Q: What does r2SCAN with HSE06 band edges give for the point defect W_i in scheelite strontium tungstate (remark: further charges may be stable)?
A: The charge-state transition level (4+/3+) referenced to the VBM is 1.90 eV, the charge-state transition level (4+/3+) under the CBM is 4.14 eV, the charge-state transition level (3+/2+) referenced to the VBM is 2.46 eV, the charge-state transition level (3+/2+) under the CBM is 3.58 eV, the charge-state transition level (2+/+) referenced to the VBM is 3.52 eV and the charge-state transition level (2+/+) under the CBM is 2.53 eV.

Q: What does r2SCAN meta-GGA give for cation-ordered orthorhombic zinc titanium nitride?
A: The bulk/shear modulus ratio is 2.80, the longitudinal speed of sound is 7.17 km s⁻¹, the sound velocity vT (shear mode) is 3.52 km s⁻¹, the Debye velocity is 3.96 km s⁻¹, the Debye temperature is 515 K and the minimum lattice contribution to the thermal conductivity is 1.5 W/(m·K).

Task: estimate the PET-OMat (a learned potential that was trained on PBE), at its own relaxed structure and not DFT's result for B2 RuAl in Pm-3m.
Answer: atomic volume 13.6 A^3/atom
When it is measured, the volume is 13.39 Å³/atom (diffraction).

Task: estimate the r2SCAN meta-GGA result for Fe substituting for Ni in Nb4NiInC2 in P-6m2 (1 in 4).
Answer: mean density of states in a window of roughly ±0.4 eV centred on EF 0.489 states/eV per atom, spin polarisation in the vicinity of the Fermi level -3.93 % and maximum spin magnetic moment on a single atom 2.508 μ_B

Task: estimate the r2SCAN+rVV10 result for monoclinic Ba2SiSe4 in P21/m.
Answer: C46 -2.7 GPa

Task: estimate the r2SCAN meta-GGA result for La2Pd6Cu in C2/m.
Answer: real dielectric function ε1(633 nm) 4.6 and Im(ε) at 633 nm 20

Q: What does r2SCAN+rVV10 give for monoclinic C14H4N2O8Pb2 in C2/c?
A: The B0 is 25 GPa.

Q: What does r2SCAN+rVV10 with HSE06 band edges give for the point defect Si_B in monoclinic Tl3BSe3 in P21/m (growth conditions most conducive to defect formation)?
A: The E_form (EF at midgap) is 1.31 eV.

Q: What does r2SCAN+rVV10 give for monoclinic Ba2N2Te in C2/m?
A: The hole effective mass along the b axis is 2.4 mₑ, the effective mass of holes in the c direction is 7.8 mₑ and the hole effective mass perpendicular to the bc plane is 11 mₑ.

Task: estimate the r2SCAN meta-GGA result for hexagonal MnFe6Ge in P-6m2.
Answer: Ge quadrupolar coupling magnitude 1.41 MHz and max. NQR freq. (Ge) 0.236 MHz

Task: estimate the DD-RSH-CAM result for N on O's site in Sr7Zr(BO3)6 in R-3 (site 18f at 0.04 0.16 0.38).
Answer: charge-state transition level (+/0) referenced to the VBM 1.98 eV, charge-state transition level (+/0) under the CBM 6.10 eV, charge-state transition level (0/-) referenced to the VBM 3.87 eV and charge-state transition level (0/-) under the CBM 4.20 eV

Task: estimate the HSE06 hybrid DFT result for zinc metagermanate ilmenite(10-11) (12.4 Å slab).
Answer: theoretical minimum direct band gap 3.602 eV

Q: What does r2SCAN with spin–orbit coupling give for cubic HfTiCoCu in F-43m?
A: The orbital moment μL of Hf for spins parallel to the a axis is 0.002 μ_B, the orbital moment μL of Ti for spins parallel to the a axis is -0.049 μ_B, the orbital moment μL of Co for spins parallel to the a axis is 0.064 μ_B and the orbital moment μL of Cu for spins parallel to the a axis is 0.008 μ_B.

Task: estimate the r2SCAN+rVV10 result for rhombohedral Na2TlPuBr6 in R3.
Answer: minimum Pu–Br interatomic distance 2.88 Å, minimum Na–Br interatomic distance 2.89 Å and minimum Tl–Br interatomic distance 3.20 Å

Task: estimate the r2SCAN+rVV10 result for cubic Ir (111) on cubic BaS (100) (remark: this method failed a lab check: work of separation).
Answer: work of separation W_sep 1.22 J/m2

Task: estimate the HSE06 hybrid DFT result for hexagonal Co5Cu in P-6m2.
Answer: theoretical E_gap 0.00 eV